Q: What does r2SCAN with spin–orbit coupling give for holes in HgCd3Te4 (space group I-42m) (remark: The undoped crystal's own electrons and holes change the coefficient by 10 μV/K or more up to 10¹⁸ per cm³ at 600 K and up to 10¹⁹ at 900 K, and the second set's often at heavier doping and lower temperature too. Those values hang on the gap, and on giving electrons and holes the same relaxation time. r2SCAN usually makes a gap too narrow. HSE06 gives these bands a gap of 0.87 eV)?
A: The thermopower S with 1e+18 carriers/cm³ at 600 K is 530 μV/K, the thermopower S with 1e+19 carriers/cm³ at 600 K is 356 μV/K, the thermopower S with 1e+20 carriers/cm³ at 600 K is 173 μV/K and the thermopower S with 1e+21 carriers/cm³ at 600 K is 61 μV/K.

Q: What does r²SCAN give for Y3Ag2Zn9 (space group Immm)?
A: The reflectivity (450 nm) is 56 %, the reflectivity (550 nm) is 60 %, the reflectivity (633 nm) is 66 % and the reflectivity (650 nm) is 67 %.

Q: What does HSE12s+SOC give for Ti2AuNiCu2In2 (space group P-4m2)?
A: The DOS within ~0.2 eV of E_F is 0.239 states/eV per atom.

Task: estimate the HSE result for ordered Ge0.3Si0.7 (space group R3m).
Answer: lowest optical phonon frequency at Γ (imaginary shown as negative) 66.40 cm-1

Task: estimate the BEEF-vdW result for SeP2O6F2 (space group P-3).
Answer: average volume per atom 13.7 A^3/atom

Q: What does MACE-MPA-0+D3(BJ) (machine-learned potential) give for an I_Te center (next to 2 Hf and 1 Zr) in ordered Hf0.75Zr0.25S1.25Te0.75 (space group Pm) (1 in 6)?
A: The ΔE_sub is -0.71 eV.

Task: estimate the r²SCAN result for Rh2CuGe (space group Fm-3m).
Answer: elastic modulus c11 304 GPa, elastic modulus c12 187 GPa and elastic modulus c44 94.5 GPa

Task: estimate the r2SCAN+rVV10 result for Cs5Se2I (space group I4/mcm).
Answer: computed min. direct gap 2.10 eV and computed SOC-corrected band gap 2.03 eV

Q: What does r2SCAN with spin–orbit coupling give for magnesium metagermanate (space group Pmma)?
A: The r2SCAN E_g w/ SOC is 2.81 eV.
Experiment gives MgGeO3 (Pbca) an optical gap of 5.68 eV (polycrystal, 295 K, diffuse reflectance).

Task: estimate the r2SCAN+rVV10 result for NbS2F2 (space group P-1) (at 300 K).
Answer: median group velocity v_g of the heat carriers in the most thermally resistive direction 1.5 km s⁻¹ and median τ of heat-carrying phonons along the direction of lowest κ 45 ps

Q: What does r²SCAN give for NaTl2 (space group I4/mmm)?
A: The Tl 6s PDOS at E_F (states/eV/Tl atom) is 0.083 and the Tl 6p PDOS at E_F (states/eV/Tl atom) is 0.40.

Task: estimate the r²SCAN result for Ca2LuRuO6 (space group P21/c).
Answer: heat of formation -2.74 eV/atom

Q: What does r²SCAN give for the (001) surface of Nb3GaC (space group Cmcm) (ending in NbGa over Nb)?
A: The work function Φ is 4.28 eV.

Task: estimate the r2SCAN+rVV10 result for Sn(100) deposited on Mo-terminated Mo2B(001).
Answer: interface separation energy 3.25 J/m2, W_adh (upper limit 2 × metal surface energy) 1.19 J/m2, contact angle 0 degrees and interfacial separation 2.25 Å

Q: What does r2SCAN with HSE06 band edges give for a V_Ba center in Ba6SrZr(BO3)6 (space group R-3) (in the growth that favours it most) (remark: further charges may be stable)?
A: The formation energy for E_F in the middle of the band gap is 0.35 eV.

Task: estimate the r²SCAN result for a-Ge19Si20As15Te46 (at.%) (remark: a learned potential made the glass).
Answer: ε_s 19.618

Q: What does r2SCAN+rVV10 shifted to the HSE06 gap give for C14H16CuN8O10 (space group P-1)?
A: The n (λ = 589 nm, E at 24° to b) is 1.52, the index of refraction at 589 nm along a principal axis tilted 41° from a is 1.77 and the principal index of refraction at λ = 589 nm with vibration direction 36° from c is 1.80.

Q: What does HSE12 give for a V_Hf (q = 0) center in ordered Hf0.25Zr0.75Co (space group Pmmm) (32-atom cell)?
A: The DOS within ~0.4 eV of E_F is 0.496 states/eV per atom.

Q: What does HSE06+D3(BJ) give for H3F2 (space group P1) (at 3 GPa)?
A: The computed E_g is 10.68 eV.

Task: estimate the r2SCAN+rVV10 result for CaCuScTe3 (space group P21/m).
Answer: average Bader volume per Ca atom 14.8 Å3, average Bader volume per Cu atom 14.9 Å3, average Bader volume per Sc atom 11.7 Å3 and average Bader volume per Te atom 40.0 Å3

Q: What does OFR2 give for Mo2ReSSe5 (space group Cm) (at 2 GPa)?
A: The DOS within ~0.2 eV of E_F is 0.487 states/eV per atom.

Q: What does r2SCAN+U give for AgPdCrO4 (space group Imma)?
A: The computed E_g is 0.69 eV.

Task: estimate the PET-OMat-S+D3(BJ) (machine-learned potential) result for a Cl_S center in Cu2HgSnS2Se2 (space group C2) (1 in 8).
Answer: ΔE_sub -0.05 eV

Task: estimate the r²SCAN result for Ba6Fe8S15 (space group I4/m).
Answer: dE_g/dP -2.8 meV/GPa, computed volume deformation potential of the band gap a_V 0.13 eV, computed derivative of the smallest direct gap with respect to ln V 0.02 eV, logarithmic volume derivative of the magnetic moment 0.13 and bulk modulus 46.1 GPa